Measured properties

When TiGa3 (I4/mmm, 8 atoms per cell, diffraction) is measured, the volume of the unit cell is 125.4 Å³, or 15.67 Å³ per atom. When SrMgIn3 (I-4m2, Z = 2, single crystal, single-crystal X-ray diffraction) is measured, the volume of the unit cell is 277.7 Å³, or 27.77 Å³ per atom. When NaZnBi (P4/nmm, Z = 2, single crystal, single-crystal X-ray diffraction) is measured, the volume of the unit cell is 154.6 Å³, or 25.77 Å³ per atom. Researchers measured SrSi2 (P4332, Z = 4, diffraction) and found that its volume of the unit cell is 279.1 Å³, or 23.26 Å³ per atom. When C7H5FO2S (P-1, 64 atoms per cell, 100 K, diffraction) is measured, the volume of the unit cell is 703.8 Å³, or 11.00 Å³ per atom. Researchers measured RbCuF3 (I4/mcm, Z = 4) and found that its volume of the unit cell is 287 Å³, or 14.35 Å³ per atom. When HgS (cinnabar, P3121, 6 atoms per cell) is measured, the volume of the unit cell is 141 Å³, or 23.50 Å³ per atom. When AsI3 (rhombohedral molecular, R-3, hexagonal axes, 24 atoms per cell, 300 K, hexagonal setting, synchrotron powder XRD) is measured, the volume of the unit cell is 963.6 Å³, or 40.15 Å³ per atom.